Calculated properties

## cubic Cu₂₃Lu₆ in Fm3̄m
DFT-r2SCAN results
remark: metallic, and in good metals electrons carry most of the heat
B/G: 2.76
longitudinal sound velocity vL: 4.19 km/s
shear sound velocity: 2.07 km/s
average acoustic velocity: 2.33 km/s
T_Debye: 284 K
amorphous limit of the lattice thermal conductivity: 0.78 W/m·K

## a-O₆₀Al₄₀
r²SCAN+rVV10 results
remark: a learned potential made the glass
mass per unit volume: 3.14 g cm⁻³

## cubic CrCu₃Se₄ in P4̄3m
DFT-r2SCAN results
first-neighbor distance r(Cr–Se): 2.34 Å
first-neighbor distance r(Cu–Se): 2.40 Å

## monoclinic ReCaN₃ in C2/c
DFT-r2SCAN results
convex hull distance ΔE_hull: 0.0 meV/atom
E_coh per atom: 5.50 eV atom⁻¹
theoretical density: 5.76 g cm⁻³
formation energy with SOC: -0.683 eV atom⁻¹

## tetragonal ScInNa₂Se₄ in I4̄
DFT-HSE06 results
remark: doubtful: it relaxed to a cell whose proportions differ from the given one's by over 8%
atomic volume: 30.7 Å^3/atom

## monoclinic Ba₂P₇I in P2₁/m
DFT-HSE06 results
calculated direct band gap: 2.55 eV
calculated Eg (with SOC): 2.31 eV
calculated minimum direct band gap with spin-orbit coupling: 2.55 eV

## V₂Ga₅ contact on 4H-SiC(0001)
r²SCAN with HSE06 band edges results
remark: this method failed its lab check
n-SBH: 1.35 eV
p-SBH: 1.78 eV

## orthorhombic Au₂SrGeSe₄ in I222
DFT-r2SCAN results
powder SHG coefficient: 24.2 pm/V
maximum second-order NLO coefficient d for co-polarized fundamental and SH waves: 33.1 pm/V
Miller coefficient: 0.088 pm/V

## tetragonal CuCaO₂ in P4/mmm
PBEsol+DMFT results
largest paramagnetic-state d-shell local moment at long times: 0.240 μ_B
maximum equal-time d-shell moment: 0.793 μ_B
mass enhancement m*/m: 2.098

## tetragonal Mo₂PbSrO₈ in I4̄m2
DFT-HSE06 results
calculated band-gap energy: 4.85 eV

## monoclinic NaSbH₂Cl₈ in C2/m, Mössbauer signal from 121Sb nuclei
r²SCAN+rVV10 results
Sb isomer shift relative to InSb: 4.72 mm/s
Sb Mössbauer quadrupole coupling constant e²qQ: 1.76 mm/s
principal component of the electric field gradient at the antimony site: -4.01 ×10²¹ V/m²
EFG asymmetry parameter η at the Sb site: 0.04

## tetragonal PdCoTi₄ in P4/mmm
r²SCAN+SOC results
magnetic moment: 0.09 μB per atom

## orthorhombic PtNa₂S₂ in Cmc2₁
DFT-r2SCAN results
high-frequency edge of the phonon DOS: 357 cm^-1
highest zone-centre LO frequency: 357 cm^-1
average phonon wavenumber: 185 cm^-1
first-moment Debye temperature: 355 K
maximum phonon gap: 28 cm^-1
E_ZPE: 34.4 meV/atom

## tetragonal AuRhHf₄ in P4/mmm
DFT-r2SCAN results
imaginary part of the dielectric constant due to interband transitions at 3 eV: 17
imaginary part of the dielectric constant due to interband transitions at 5 eV: 9.5

## orthorhombic MgCaSrAs₂ in Cmc2₁, p-type conduction
r²SCAN with spin–orbit coupling results
thermopower S with 1e+18 carriers/cm³ at 300 K: 408 uV/K
thermopower S with 1e+19 carriers/cm³ at 300 K: 218 uV/K
thermopower S with 1e+20 carriers/cm³ at 300 K: 77 uV/K
thermopower S with 1e+21 carriers/cm³ at 300 K: 33 uV/K

## monoclinic WBaO₄ in P2₁/m
DFT-r2SCAN results
relative energy E_rel (reference: I41/a structure): 74.43 meV/atom

## monoclinic WNiHoNaO₆ in P2₁, T = 300 K
r²SCAN+U results
lattice thermal conductivity: 4.3 W/m·K
isotope-pure lattice thermal conductivity (LTC): 4.3 W/m·K
κ_lat (grain size 100 nm): 2.7 W/m·K
phonon thermal diffusivity: 1.5 mm²/s
heat capacity at constant volume (Cv): 2.86 MJ/(m³ K)
anharmonic phonon linewidth as a percentage of phonon frequency (weighted by heat capacity): 2.4

## triclinic Fe₂GeO₅ in P1̄
DFT-HSE06 results
electronic dielectric constant: 4.49
refractive index: 2.12
birefringence magnitude: 0.105
sub-bandgap reflectance: 0.129
optical polarizability: 11.4 Å³ per formula unit

## beta-Ga₂O₃, Ga–C defect pair (Gaᵢ–C_O)
DFT-HSE06 results
remark: at or just beyond a band edge in HSE06
(+1/-1) defect level above the top of the valence band: 4.54 eV
(+1/-1) defect level below the bottom of the conduction band: -0.35 eV

## Ag6MnGeS8 in F-43m
DFT-r2SCAN results
first-neighbor distance r(Mn–S): 2.16 Å
first-neighbor distance r(Ge–S): 2.23 Å
first-neighbor distance r(Ag–S): 2.49 Å

## SrO(100)/MgNb₂O₆(110) heterointerface
r²SCAN+rVV10 with HSE06 band edges results
ΔEv (SrO relative to MgNb₂O₆): 1.57 eV
ΔEc (SrO relative to MgNb₂O₆): 1.16 eV

## tetragonal In₂PtNiMg₂Li₂ in P4̄m2
DFT-r2SCAN results
E_form: -0.48 eV atom⁻¹

## rhombohedral Fe₂LiIO₆ in R3
DFT (LDA) results
remark: doubtful: it includes the strain energy of another functional's geometry
E_form: -1.35 eV atom⁻¹

## cubic SrGeO₃ in Pm3̄m
DFT-r2SCAN results
atomic volume: 11.0 Å^3/atom
measured: SrGeO3 (C2/c): volume = 15.91 Å³/atom (293 K, diffraction)